Within r2SCAN meta-GGA, ordered ZnTe$_{0.125}$Se$_{0.875}$ (space group #216) is found to have a mean linear thermal expansion at 300 K of 8.3 ppm/K, a mean linear thermal expansion from 300 to 1000 K of 8.8 ppm/K, a fully quasi harmonic thermal expansion at 300 K of 8.6 ppm/K, a mean Gruneisen parameter at 300 K of 0.92, a thermal pressure at 300 K of 1.5 MPa/K and a zero point swelling of 0.40 % of volume.
PtGe$_{2}$ (platinum digermanide) (space group #58) was studied in r2SCAN meta-GGA, where its mean linear thermal expansion at 300 K equals 14.2 ppm/K, its fully quasi harmonic thermal expansion at 300 K equals 25.0 ppm/K, its electrons part of thermal expansion equals 0.3 ppm/K, its mean Gruneisen parameter at 300 K equals 2.04, its thermal pressure at 300 K equals 4.6 MPa/K and its zero point swelling equals 0.44 % of volume.
clinoenstatite (magnesium metasilicate) (space group #14) was studied in r2SCAN meta-GGA, where its mean linear thermal expansion at 300 K equals 8.5 ppm/K, its mean linear thermal expansion from 300 to 1000 K equals 10.3 ppm/K, its fully quasi harmonic thermal expansion at 300 K equals 9.0 ppm/K, its mean Gruneisen parameter at 300 K equals 1.05, its thermal pressure at 300 K equals 2.7 MPa/K and its zero point swelling equals 0.92 % of volume. When it is measured, the linear thermal expansion coefficient is 8.9 10⁻⁶/K (clinoenstatite, 293 to 873 K). When MgSiO3 (Pbca) is measured, the Grüneisen parameter is 1.05 (single crystal, 295 K).
B20 chromium monosilicide was studied in r2SCAN meta-GGA, where its mean linear thermal expansion at 300 K equals 9.4 ppm/K, its mean linear thermal expansion from 300 to 1000 K equals 10.3 ppm/K, its fully quasi harmonic thermal expansion at 300 K equals 9.8 ppm/K, its electrons part of thermal expansion equals -0.2 ppm/K, its mean Gruneisen parameter at 300 K equals 1.47 and its thermal pressure at 300 K equals 4.3 MPa/K. Measurements on CrSi (P213) find a linear thermal expansion coefficient of 11.3 10⁻⁶/K (cubic).
AlZnPSe (space group #160) was studied in r2SCAN meta-GGA, where its mean linear thermal expansion at 300 K equals 5.7 ppm/K, its mean linear thermal expansion from 300 to 1000 K equals 6.5 ppm/K, its fully quasi harmonic thermal expansion at 300 K equals 5.9 ppm/K, its mean Gruneisen parameter at 300 K equals 0.77, its thermal pressure at 300 K equals 1.3 MPa/K and its zero point swelling equals 0.47 % of volume.
Within r2SCAN meta-GGA, L21 AlTaNi$_{2}$ is found to have a mean linear thermal expansion at 300 K of 10.0 ppm/K, a mean linear thermal expansion from 300 to 1000 K of 10.5 ppm/K, a fully quasi harmonic thermal expansion at 300 K of 10.6 ppm/K, an electrons part of thermal expansion of 0.1 ppm/K, a mean Gruneisen parameter at 300 K of 2.07 and a thermal pressure at 300 K of 6.2 MPa/K.
BaNb7O9 (space group P4/mmm) was studied in r2SCAN meta-GGA, where its mean linear thermal expansion at 300 K equals 6.2 ppm/K, its mean linear thermal expansion from 300 to 1000 K equals 7.2 ppm/K, its fully quasi harmonic thermal expansion at 300 K equals 6.4 ppm/K, its mean Gruneisen parameter at 300 K equals 1.50, its thermal pressure at 300 K equals 3.9 MPa/K and its zero point swelling equals 0.54 % of volume.